First-principles data

Task: estimate the r²SCAN result for Ni3Bi2S2 (space group R-3m).
Answer: spectral reflectance R(λ) at 450 nm 56 %, spectral reflectance R(λ) at 550 nm 56 %, spectral reflectance R(λ) at 633 nm 55 % and spectral reflectance R(λ) at 650 nm 56 %

Task: estimate the r²SCAN result for tetragonal potassium ruthenium phosphide KRu₂P₂ (space group No. 139).
Answer: interband ε2 averaged over 800–2500 nm 7.2

Q: What does r²SCAN give for cubic intermetallic MgRhCuSn (space group No. 216)?
A: The elastic constant C11 is 146 GPa, the elastic constant C12 is 120 GPa and the elastic constant C44 is 76.0 GPa.

Task: estimate the r2SCAN with HSE06 band edges result for Nb on W's site in Li4WO5 (space group P-1).
Answer: number of unpaired electrons in the +2 charge state 1, number of unpaired electrons in the +1 charge state 0.00, number of unpaired electrons in the 0 charge state 1 and number of unpaired electrons in the -1 charge state 0.00

Task: estimate the r²SCAN result for tetragonal intermetallic LaYbSn (space group No. 139).
Answer: interband ε2 at 3 eV 10 and interband ε2 at 5 eV 6.0

Task: estimate the r²SCAN result for SrMnAl3 (space group Pm-3m).
Answer: ħω_p 1.30 eV, root mean square (RMS) electron velocity on the Fermi surface 4.18 ×10⁵ m/s and electrical resistivity times electron MFP 124 ×10⁻¹⁶ Ω m²

Task: estimate the r2SCAN+rVV10 result for orthorhombic Ac₃GeSe₂ (space group No. 71).
Answer: unscreened Drude plasma frequency ħω_p 3.47 eV, lowest principal unscreened plasma frequency 3.35 eV, lowest-energy plasmon 11.91 eV, solar absorptivity of the opaque material 67 %, luminous transmittance of a 10 nm thick film 58 % and width of the photon-energy range with hyperbolic dispersion 0.00 eV

Q: What does r2SCAN+rVV10 give for monoclinic rubidium zinc tin telluride Rb₂Zn₂SnTe₄ (space group No. 12)?
A: The valence-band separation Ev1 − Ev2 is 1.02 eV.

Task: estimate the r²SCAN result for SrPdCuZn2 (space group Imm2).
Answer: real part of the relative permittivity at 633 nm -14 and imaginary relative permittivity (2nk) at 633 nm 12

Q: What does r2SCAN shifted to the HSE06 gap give for monoclinic barium lead oxide Ba₃PbO₄ (space group No. 12)?
A: The RI at 589 nm (along b) is 2.17, the refractive index na at 589 nm is 2.17 and the refractive index at 589 nm for light polarized along c is 2.20.

Task: estimate the HSE06 result for orthorhombic potassium trifluoromanganate (KMnF₃) (space group No. 74).
Answer: largest sphere-integrated Mn moment magnitude 4.25 μ_B
Measurements on KMnF3 (Pnma) find an ordered moment of 4.8 μB (for Mn, 10 K, neutron powder diffraction).

Q: What does r²SCAN give for monoclinic neodymium disulfide (NdS₂) (space group No. 14)?
A: The mean polar LO phonon energy is 31 meV.

Task: estimate the r²SCAN result for tetragonal strontium cobalt iridium germanide SrCoIrGe₂ (space group No. 119).
Answer: enthalpy of formation -0.53 eV/atom

Q: What does r²SCAN give for Zr2NiIr (space group Pmn21)?
A: The ħω_p is 3.28 eV, the root mean square (RMS) electron velocity on the Fermi surface is 2.91 ×10⁵ m/s, the electrical resistivity times electron MFP is 14.2 ×10⁻¹⁶ Ω m², the minimum plasma energy ħω_p is 3.06 eV, the largest intraband plasma frequency is 3.49 eV and the electrical resistivity times electron mean free path (ρ·λ) for transport along the best axis is 13.0 ×10⁻¹⁶ Ω m².

Task: estimate the PBEsol result for orthorhombic intermetallic Y₂Ni₂Zn (space group No. 71) (+2.25% shear strain between [100] and [010]).
Answer: computed bandgap 0.00 eV

Task: estimate the PBEsol result for monoclinic lead tin selenide Pb₄SnSe₅ (space group No. 12).
Answer: Voigt–Reuss–Hill shear modulus 30.10 GPa, Hill-averaged Young's modulus 76.11 GPa, ν_VRH 0.264, longitudinal sound speed in the polycrystalline material 3.433 km/s, speed of sound (shear waves, polycrystal) 1.943 km/s and elastic-constant Debye temperature TD 211.9 K